Calculated properties

SrCaCuO₃ (Imm2) / r2SCAN meta-GGA / calculated density 4.92 g/cc / E_compound − E_competing phases 20 meV per atom / E_coh per atom 5.06 eV per atom
RbMnCoH₆ (Imma), double counting: fixed, kelvin: 600 / PBEsol+DMFT at 600 K with a fixed double counting / share of the density of states projected onto magnetic ions at the poorer gap edge in dynamical mean-field theory (0 if there is no gap or a wide band sets it) 0.0 %
Mg₂Ni₃B (R-3m) / r2SCAN meta-GGA / lowest Γ-point phonon frequency excluding acoustic modes (imaginary reported as negative) 125.5 1/cm
Na₃CaZnFe₃O₈ (P-4) / r2SCAN meta-GGA / calculated density 3.62 g/cc / E_compound − E_competing phases 52 meV per atom / E_coh per atom 4.62 eV per atom
CsCoO₂ (Cmce) / r²SCAN+U / calculated density 4.81 g/cc / E_compound − E_competing phases -32 meV per atom
antifluorite lithia, +2% biaxial strain in the (001) plane / DFT-LDA / volume 7.9 Å³/atom; vs observed: unstrained Li2O (Fm-3m): volume = 8.26 Å³/atom (diffraction)
BaLaPt2Sb2 (P-3m1) / phonons alone in r²SCAN, at 300 K / electron mean free path λ at 300 K (r2SCAN) 10.6 nm
Cd₂SeCl₂ (I-4m2) / r²SCAN+rVV10 / E_form -1.07 eV per atom
potassium lanthanum tetrafluoride (KLaF₄) (R-3m) / HSE06 hybrid DFT / calculated band gap Eg 8.73 eV
LiNi₃O₄ (Pm-3m) / r²SCAN+U / volume 8.6 Å³/atom
Rb₂Cd₂O₃ (P2₁/c) / HSE06 hybrid DFT / calculated lowest direct bandgap 1.99 eV
Li₃Au₂I₅ (C222₁), gap: HSE06, wavelength: 589, thickness: 500 / r²SCAN+rVV10 with independent particles and HSE06's gap, at 589 nm / refractive index at 589 nm (for photon energies below the direct gap) 2.13 / birefringence at 589 nm (if below the direct band gap) 0.087
BaPtSi₃ (I4mm) / r2SCAN meta-GGA / volume 19.7 Å³/atom
(11-20) Al₂AsSb surface (R3m), 6.3 Å film / DFT (PBE) / surface electron affinity 4.94 eV
KZnSb (P6₃/mmc) / HSE06 hybrid DFT / calculated band gap Eg 1.33 eV
rock-salt tantalum monocarbide / PET-OMAD-S (machine-learned potential) (remark: without LO-TO splitting) / maximum zone-center phonon frequency (no LO-TO splitting) 563 1/cm